Calculated properties

According to r2SCAN+rVV10 and r2SCAN, AsSe2 (space group C2) has a largest shear thickness coupling k2 of 19.2 %, a largest clamped film e31f of 0.82 C/m² and a largest harvesting figure of 3.1 GPa. At the r2SCAN+rVV10 level, Al₂Na₇Sb₅ (space group P2₁/m) shows a hole mass (at 5° from the normal to the bc plane) of 0.46 m_e, a hole mass (along b) of 0.77 m_e and a hole mass (at 5° from c) of 4.4 m_e. At the r2SCAN+rVV10 level, Ag₃Rb₂FrAs₂ (space group R3̄m) shows a mean Bader charge (Fr) of 0.73 e, a mean Bader charge (Rb) of 0.74 e, a mean Bader charge (Ag) of -0.13 e and a mean Bader charge (As) of -0.91 e. At the r2SCAN+U level, MoTiNiO₆ (space group P4₂nm) shows a Curie Weiss temperature of -13 K. According to r2SCAN+rVV10, Bi-Ta-Hf-O glass (cation ratio Bi:Ta:Hf = 39:33:28) (remark: a learned potential made the glass) has a harmonic heat capacity (500 K) of 0.300 J/(g K) and a harmonic heat capacity (600 K) of 0.309 J/(g K). At the rev-vdW-DF2 level, TlBiO2 (space group C2/c) shows a formation energy of -1.03 eV/atom. According to DFT (r2SCAN), Al₂AgTa (space group P4/mmm) has a states at the Fermi level of 0.25 per eV per atom. At the hybrid DFT (HSE06) level, ordered Ba₀.₂₅Ca₀.₇₅Se (space group P4/mmm) shows a calculated smallest direct gap of 2.839 eV and a hole mass (harmonic mean over directions) of 0.426 m_e. According to DFT (r2SCAN), NiCoMnGe (space group F4̄3m) has a states at the Fermi level of 0.25 per eV per atom. At the r2SCAN+rVV10 with HSE06 band edges level, the V_In defect in In₂Se₃ (space group Imm2) (in the growth environment that most promotes this defect) shows a formation energy with Fermi level in mid gap of 1.39 eV. At the DFT (r2SCAN) level, Sn₃PdSr (space group I4mm) shows a shear modulus of 19.7 GPa, a Young's modulus of 53.7 GPa, a Poisson ratio of 0.36, a density of 6.94 g/cm³, a hydrostatic bulk modulus of 63.7 GPa and a universal anisotropy index of 0.16. At the DFT (r2SCAN) level, θ-CuAl2 (space group I4/mcm) (at 600 K) shows a median free path (heat carriers) of 10 nm, a median speed (heat carriers) of 3.1 km/s and a median lifetime (heat carriers) of 3.0 ps. According to mBEEF, Al₂Pt₂LaCd (space group P3̄m1) has a volume of 19.6 Å³/atom. According to MS2, InNaS₂ (space group C2) has a calculated band gap of 2.14 eV. Measurements on InNaS2 (R-3m) find a band gap of 2.3 eV. According to rVV10, AsPTe₃ (space group C2/m) has a formation energy of 0.10 eV/atom. According to DFT (r2SCAN), AgHf (space group P4/nmm) has a volume of 19.3 Å³/atom. According to r2SCAN with HSE06 band edges, the V_H defect in Pr₂(HPO₃)₃·H₂O (space group P2₁/c) (at (0.14, 0.75, 0.33) on a 4e lattice site) has a unpaired electrons (charge +1) of 0.00, a unpaired electrons (charge 0) of 1 and a unpaired electrons (charge -1) of 0.00. According to TPSS, ordered In₀.₄Al₀.₆P (space group I4̄m2) has a hole mass (harmonic mean over directions) of 0.294 m_e. At the an estimate of Ce³⁺'s light (PBEsol ΔSCF and a learned potential's force constants, scaled to measurement) level, LiBaAl3N4 (space group P-1) shows an estimated energy of Ce³⁺'s 5d-4f emission of 2.38 eV. At the DFT (r2SCAN) level, Au₂NiTa (space group P4mm) shows a field gradient Vzz (Ta) of 10.8 ×10²¹ V/m², a field gradient's asymmetry (Ta) of 0.00, a quadrupole coupling size (Ta) of 824 MHz, a highest NQR line (Ta) of 177 MHz, a field gradient Vzz (Ni) of -1.22 ×10²¹ V/m² and a field gradient's asymmetry (Ni) of 0.00. At the hybrid DFT (HSE06) level, the Hᵢ–Ga_As pair in zinc-blende GaAs shows a binding energy (positive if they attract) (Ga_As(0) + H_i(+1) → Ga_As–H_i(+1)) of 1.10 eV, a binding energy (positive if they attract) (Ga_As(-1) + H_i(+1) → Ga_As–H_i(0)) of 1.35 eV and a binding energy (positive if they attract) (Ga_As(-2) + H_i(+1) → Ga_As–H_i(-1)) of 1.64 eV. According to DFT (r2SCAN), MgIrO4 (space group Pnc2) has an electrons per atom (filled shells, Ir 5d) of 6.1, a band centre from the Fermi level (filled shells, Ir 5d) of -4.83 eV, an electrons per atom (filled shells, O 2p) of 4.9 and a band centre from the Fermi level (filled shells, O 2p) of -3.60 eV. At the DFT (r2SCAN) level, WTiB (space group Cmcm) shows a magnetic moment of 0.00 μB/atom. At the DFT (r2SCAN) level, Cu3Au4Al2 (space group C2/m) shows a nearest neighbours (Cu–Al) of 2.61 Å, a nearest neighbours (Au–Al) of 2.64 Å and a nearest neighbours (Cu–Au) of 2.64 Å.